Calculated properties

r²SCAN gives LiNbMoB<sub>6</sub> (space group P-6m2, hexagonal) a bulk modulus B of 253 GPa.
r2SCAN+rVV10 gives LaAuBi<sub>2</sub> (space group P4/nmm, tetragonal) an imaginary part of the interband dielectric function at 0.5 eV of 60, an imaginary part of the interband dielectric function at 0.75 eV of 30, an imaginary part of the interband dielectric function at 1 eV of 19, an imaginary part of the interband dielectric function at 1.25 eV of 20, an imaginary part of the interband dielectric function at 1.5 eV of 29 and an imaginary part of the interband dielectric function at 2 eV of 25.
BEEF-vdW predicts that a neutral Mn-on-Hf antisite in HfNbMn2 (space group Fm-3m) (32-atom cell) (remark: doubtful: the run may have ended in a false, metastable or unconverged electronic or spin state) has an average DOS within approximately ±0.4 eV of the Fermi level of 0.885 states/eV per atom, a spin polarization near the Fermi level of -3.04 %, a net spin magnetic moment per cell of 1.458 μB and a largest atomic spin magnetic moment of 0.362 μB.
r²SCAN gives CsNaTiO<sub>3</sub> (space group Cmcm, orthorhombic) (temp. 600 K) a median group velocity v<sub>g</sub> of the heat carriers in the direction of maximum thermal conductivity of 3.6 km s⁻¹ and a median lifetime of phonons carrying heat along the best-conducting direction of 0.73 ps.
r²SCAN predicts that the 99Ru Mössbauer spectrum of Cr2Ni6Ru (space group C2/m) has a Ru isomer shift relative to Ru metal of 0.10 mm/s, a Ru Mössbauer quadrupole coupling constant e²qQ of -0.39 mm/s, a V<sub>zz</sub>(Ru) of -5.09 ×10²¹ V/m² and an EFG asymmetry parameter η at the Ru site of 0.34.
r²SCAN predicts that TaPdGeSi (space group Pmn2<sub>1</sub>, orthorhombic) has a bulk modulus B of 155 GPa.
r²SCAN predicts that BaLaCu<sub>2</sub>Bi<sub>2</sub> (space group P-3m1, trigonal) (remark: without LO-TO splitting) has a highest-frequency Γ mode without LO–TO splitting of 164 cm^-1.
r2SCAN+D3(BJ) predicts that v<sub>Se</sub><sup>×</sup> (site 5 of 7) in SnPt<sub>3</sub>SSe<sub>7</sub> (space group P3m1, trigonal) (48-atom supercell, elemental reference states) has a formation enthalpy of 2.32 eV.
r²SCAN gives Y2PdAg6 (space group C2/m) an imaginary part of the interband dielectric function at 0.5 eV of 56, an imaginary part of the interband dielectric function at 0.75 eV of 33, an imaginary part of the interband dielectric function at 1 eV of 29, an imaginary part of the interband dielectric function at 1.25 eV of 24, an imaginary part of the interband dielectric function at 1.5 eV of 21 and an imaginary part of the interband dielectric function at 2 eV of 12.
r²SCAN predicts that a Na<sub>6</sub>Li<sub>5</sub>Cu<sub>3</sub>SnTe<sub>9</sub>(510) slab (space group C222<sub>1</sub>, orthorhombic) has an E<sub>surf</sub> of 0.31 J/m^2.
r²SCAN predicts that DyNiSb (space group F-43m) has an rms vibrational amplitude of dysprosium along a single axis at T = 298 K of 0.070 Å, an rms vibrational amplitude of nickel along a single axis at T = 298 K of 0.082 Å and an rms vibrational amplitude of antimony along a single axis at T = 298 K of 0.069 Å.
r2SCAN+rVV10 with HSE06 band edges predicts that S<sub>N</sub> in C<sub>14</sub>H<sub>10</sub>Br<sub>2</sub>Cu<sub>2</sub>N<sub>4</sub> (space group C2/c, monoclinic) (8f (0.07, 0.27, 0.09), at equilibrium with the competing phases the host would decompose into) (remark: further charges may be stable) has a ΔE<sub>f</sub>(q = 0) with the Fermi energy at the VBM of 1.97 eV and a ΔE<sub>f</sub>(q = -1) with the Fermi energy at the VBM of 3.57 eV.
HSE06 gives B on Mg's site next to Li on Mg's site in MgO (space group Fm-3m) a total magnetization for charge state q = +1 of 1 μB, a total magnetization for charge state q = 0 of 0 μB and a total magnetization for charge state q = -1 of 1 μB.
r²SCAN gives TiPdAl (space group P6<sub>3</sub>/mmc, hexagonal) a density of 6.54 g/cm³.
HSE06 predicts that Mg<sub>3</sub>InP<sub>3</sub> (space group R3m, rhombohedral) has a calculated VBM–CBM gap of 1.85 eV.
r²SCAN predicts that Ni<sub>2</sub>Pt<sub>8</sub>Cu (space group C2/m, monoclinic) has a net spin moment of 0.35 μB per atom.
r2SCAN+rVV10 with HSE06 band edges gives interstitial H in MgCdTeSe (space group R3m) (in the growth that favours it most) a formation energy (E<sub>F</sub> = E<sub>g</sub>/2) of 1.88 eV.
r2SCAN+D3(BJ) gives CH<sub>7</sub>F<sub>5</sub>N<sub>6</sub>O<sub>2</sub>S (space group P-1, triclinic) (at 1 GPa) (remark: doubtful) a hole conductivity effective mass (directional harmonic mean) of 8.617 m_0.
r²SCAN gives AuBe<sub>5</sub> (space group F-43m, cubic) an imaginary part of the interband dielectric function at 0.5 eV of 0.00, an imaginary part of the interband dielectric function at 0.75 eV of 0.00, an imaginary part of the interband dielectric function at 1 eV of 1.0, an imaginary part of the interband dielectric function at 1.25 eV of 3.6, an imaginary part of the interband dielectric function at 1.5 eV of 5.4 and an imaginary part of the interband dielectric function at 2 eV of 8.1.
r2SCAN+rVV10 predicts that Ba<sub>2</sub>YInSe<sub>5</sub> (space group Cmc2<sub>1</sub>, orthorhombic) (temp. 300 K) has a single-grain lattice thermal conductivity κ<sub>l</sub> (a axis, 100 nm grain) of 2.3 W/(m K), a lattice thermal conductivity along the b axis within a single 100 nm grain of 0.73 W/(m K) and a lattice thermal conductivity along the c axis within a single 100 nm grain of 0.94 W/(m K).
r²SCAN gives Na<sub>3</sub>P<sub>3</sub>O<sub>6</sub>N<sub>3</sub>H<sub>3</sub>·H<sub>2</sub>O (space group C2, monoclinic) (remark: without LO-TO splitting) a highest-frequency Γ mode without LO–TO splitting of 3422 cm^-1.
r²SCAN predicts that NaSrSeCl (space group R3m, rhombohedral) has a κ<sub>l</sub>,avg (300 K) of 2.113 W/(m K), a basal-plane (⊥ c) lattice thermal conductivity at T = 300 K of 2.577 W/(m K), a lattice thermal conductivity in the c direction at 300 K of 1.185 W/(m K) and a κ<sub>l</sub>,avg (300 K, no isotope scattering) of 2.125 W/(m K).
PBEsol predicts that CaF2 (space group Fm-3m) (-0.75% uniaxial strain along [110]) (remark: without LO-TO splitting) has a highest-frequency Γ mode without LO–TO splitting of 322 cm^-1. Experiment gives unstrained CaF2 (fluorite, Fm-3m) a highest zone-centre phonon of 320 cm⁻¹ (Raman spectroscopy).
r2SCAN+rVV10 gives Sn-119 Mossbauer data on Cs<sub>2</sub>SnI<sub>2</sub>Cl<sub>4</sub> (space group I4/mmm, tetragonal) a δ<sub>IS</sub> (Sn, rel. to CaSnO<sub>3</sub> or SnO<sub>2</sub>) of 0.97 mm/s, a nuclear quadrupole splitting of Sn of 0.27 mm/s, a V<sub>zz</sub>(Sn) of -3.23 ×10²¹ V/m² and an EFG asymmetry parameter η at the Sn site of 0.00.